In$_{6}$AlGaP$_{8}$ (Amm2, #38); B1WC; theoretical smallest direct gap 1.787 eV
CsGeSbI6 (P312), on the lattice of TlGeSbI6; TPSSh; theoretical smallest direct gap 2.830 eV
Rb2AuI (R-3m); HSE06; theoretical smallest direct gap 3.552 eV
CH5NO2 (Pc), at 1 GPa; DD-RSH-CAM; theoretical smallest direct gap 9.754 eV
NaLiBe$_{2}$P$_{2}$ (P$\bar{3}$m1, #164); HSE06; theoretical smallest direct gap 2.740 eV
GeHfO4 (C2221); WC; theoretical smallest direct gap 4.649 eV
Zn2Hg4Se3S3 (P1); HISS+SOC; theoretical smallest direct gap 1.269 eV
ZnAlBiTe (R3m, #160), at the lattice parameters of ZnAlSbTe; LC-ωPBE; theoretical smallest direct gap 5.512 eV
Y$_{2}$BiSbO$_{8}$ (Cmmm, #65); HSE06; theoretical smallest direct gap 1.863 eV
yttrium orthoaluminate (P2$_{1}$/m, #11); PBEsol; theoretical smallest direct gap 4.541 eV
indium monotelluride (R$\bar{3}$m, #166), (0001) biaxial strain, ε = -1.6%; HSE06+D3(BJ); theoretical smallest direct gap 1.264 eV [experiment: unstrained InTe (tetragonal TlSe-type, I4/mcm): band gap 0.4 eV (77 K, scanning tunnelling spectroscopy)]
Na2Li2SrP2 (R-3m), (11-20) surface, 11.1 Å film; HSE12s; theoretical smallest direct gap 1.491 eV